* tetragonal LaY9Sc2 in P4/mmm: r²SCAN average volume per atom 32.4 Å3/atom
* tetragonal CaLa2Se4 in I-42d: HSE average volume per atom 26.3 Å3/atom
* triclinic arsenious sulfide (As2S3) in P-1, ε_biax = +2% in the (001) plane: HSE06+D3 average volume per atom 26.6 Å3/atom; vs expt.: unstrained As2S3 (P-1): volume 24.42 Å³/atom (diffraction)
* Nb2AgF12 in P-1: rev-vdW-DF2 average volume per atom 14.6 Å3/atom
* monoclinic Mg4STe3 in Cm, ε_biax = -2% in the (001) plane: r²SCAN average volume per atom 30.1 Å3/atom
* trigonal Hf2PS2 in P-3m1: r²SCAN+rVV10 average volume per atom 20.6 Å3/atom
* monoclinic BaGe2Br6 in C2/m: r²SCAN+rVV10 average volume per atom 33.2 Å3/atom
* cubic TiMo2Cu in F-43m: EAM (force field) average volume per atom 15.6 Å3/atom
* monoclinic GaScInN3 in P2/m: r²SCAN average volume per atom 11.2 Å3/atom
* rock-salt zirconium(IV) carbide: LDA average volume per atom 12.5 Å3/atom; vs expt.: volume 12.98 Å³/atom (298 K, diffraction)
* Gd4P3Sb in Cmmm: GGA-PBEsol average volume per atom 24.2 Å3/atom
* trigonal RbHgScF6 in P312, +2.4% [11-20] uniaxial strain: GGA-PBEsol average volume per atom 19.2 Å3/atom
* monoclinic YGa4 in P21/m: GGA-PBEsol average volume per atom 19.1 Å3/atom
* orthorhombic Li2MnSiS4 in Pna21: r²SCAN average volume per atom 20.1 Å3/atom
* tetragonal CaZnAgSi2 in I-4m2: r²SCAN average volume per atom 18.4 Å3/atom
* trigonal Ca3Pt9SiB2 in P-3m1: r²SCAN average volume per atom 16.8 Å3/atom
* La4ScAg in P4/mmm: r²SCAN average volume per atom 32.6 Å3/atom
* Cu4InGaAl2S8 in Amm2: SevenNet-l3i5 (machine-learned potential) average volume per atom 19.5 Å3/atom
* chalcopyrite silver gallium ditelluride: r²SCAN0 average volume per atom 30.4 Å3/atom; vs expt.: volume 29.51 Å³/atom (diffraction)
* GaAlN2 in P4/mmm, at 6 GPa: r²SCAN0 average volume per atom 8.5 Å3/atom
* triclinic RuMo2Te4 in P-1: r²SCAN+rVV10 average volume per atom 25.2 Å3/atom
* monoclinic La4Zn4Al3In in Pm, -2.25% [100] uniaxial strain: r²SCAN average volume per atom 23.4 Å3/atom
* rhombohedral Ba4Cd4P4BrCl3 in R3m: PET-MAD-S 1.6+D3(BJ) (machine-learned potential) average volume per atom 29.0 Å3/atom
* rhombohedral BaLi2Ga in R-3m: SevenNet-l3i5 (machine-learned potential) average volume per atom 27.2 Å3/atom
* Ba2Cd6BiSb in Amm2: vdW-DF2 average volume per atom 34.5 Å3/atom
* BaIr2Ni in R3m: r²SCAN average volume per atom 22.6 Å3/atom
* tetragonal cobalt manganite (CoMn2O4) in I41/amd: r²SCAN+U average volume per atom 10.9 Å3/atom
* orthorhombic Ba3SrPb2O8 in Amm2: MACE-MPA-0 (machine-learned potential) average volume per atom 18.0 Å3/atom
* cubic YBi12O20 in I23: r²SCAN average volume per atom 16.1 Å3/atom
* LiIrTl2H6 in P-3m1: r²SCAN average volume per atom 13.4 Å3/atom
* Nb5RuIr4 in P4/mmm: r²SCAN average volume per atom 15.8 Å3/atom
* tetragonal La10S19 in P42/n: r²SCAN+rVV10 average volume per atom 23.4 Å3/atom